According to r2SCAN+rVV10, MgSb$_{2}$SiTe$_{6}$ in #147 has a V/N of 31.9 Å³/atom.

According to r2SCAN meta-GGA, InAu in #63 has a V/N of 21.0 Å³/atom.

According to r2SCAN+rVV10, LaLi$_{3}$At$_{6}$ in #12 has a V/N of 37.1 Å³/atom.

According to SCAN+rVV10, PtTiSr$_{2}$O$_{6}$ in #87 has a V/N of 12.0 Å³/atom.

At the DFT (PBEsol) level, NiCuV$_{2}$ in #12 shows a V/N of 11.7 Å³/atom.

According to r2SCAN meta-GGA, lanthanum orthoferrite (FeLaO$_{3}$) has a V/N of 12.1 Å³/atom. Measurements on it find a volume of 12.11 Å³/atom (diffraction).

According to r2SCAN+rVV10, BiAsSe3 in R3m (at 3 GPa) has a V/N of 24.3 Å³/atom.

At the r2SCAN meta-GGA level, ZrCrLi$_{2}$S$_{4}$ in #10 shows a V/N of 17.2 Å³/atom.

According to r2SCAN meta-GGA, Ta$_{2}$Ge in #139 has a V/N of 17.0 Å³/atom.

According to HSE06 hybrid DFT, TaRh3Zn2 in P4/mmm has a V/N of 14.4 Å³/atom.

At the r2SCAN meta-GGA level, ScLu$_{3}$Ca$_{2}$O$_{8}$ in #8 shows a V/N of 12.9 Å³/atom.

According to r2SCAN+rVV10, In$_{4}$B$_{2}$N$_{5}$As in #156 has a V/N of 13.8 Å³/atom.

According to HSE06 hybrid DFT, Ag2HgSiTe2Se2 in C2 has a V/N of 28.7 Å³/atom.

At the r2SCAN meta-GGA level, ZnPd$_{3}$ in #139 shows a V/N of 14.5 Å³/atom.

At the MACE-MPA-0 (machine-learned potential) level, PtZnLu$_{2}$O$_{6}$ in #12 shows a V/N of 12.1 Å³/atom.

At the PET-OMat-S (machine-learned potential) level, AlAg$_{2}$Ni$_{3}$ in #12 (remark: doubtful) shows a V/N of 13.4 Å³/atom.